Calculated properties

| crystal | space group | case | theory | cell volume per atom [Å^3/atom] | experiment |
|---|---|---|---|---|---|
| C10H18MgN12O6 | P-1, No. 2 | - | r²SCAN+rVV10 | 8.9 | volume 9.93 Å³/atom (100 K, diffraction) |
| Sn3GaNb5 | P63/mcm, No. 193 | - | DFT-r2SCAN | 18.6 | - |
| B2Al4P5As | P3m1, No. 156 | +0.75% (0001) biaxial strain | AM05 | 18.1 | - |
| face-centered cubic strontium | - | - | r²SCAN0 | 58.3 | volume 56.32 Å³/atom (diffraction) |
| AsO2 | Pmna | - | r²SCAN+D3(BJ) | 13.0 | AsO2 (Pnma): volume 13.63 Å³/atom (diffraction) |
| Pd4La2GeSb3 | P-4m2, No. 115 | - | DFT-r2SCAN | 22.1 | - |
| Cu2MgGe | Pnma, No. 62 | - | DFT-r2SCAN | 15.1 | - |
| α-GeTe | R3m | +3% uniaxial strain along [11-20] | PET-OMAD-S (machine-learned potential) | 26.3 | unstrained GeTe (Fm-3m): volume 26.81 Å³/atom (diffraction) |
| cubic ReO3 | Pm-3m | +0.5% uniaxial strain along [111] | MS-B86bl | 13.5 | unstrained ReO3 (Pm-3m): volume 13.02 Å³/atom (diffraction) |
| TaRh5Zn4 | P4/mmm | - | DFT-r2SCAN | 13.9 | - |
| V5Se2S2 | C2/m, No. 12 | +2.4% (001) biaxial strain | DFT-HSE06 | 14.9 | - |
| WSc2Ba3O9 | P-3m1, No. 164 | - | DFT-HSE06 | 13.9 | - |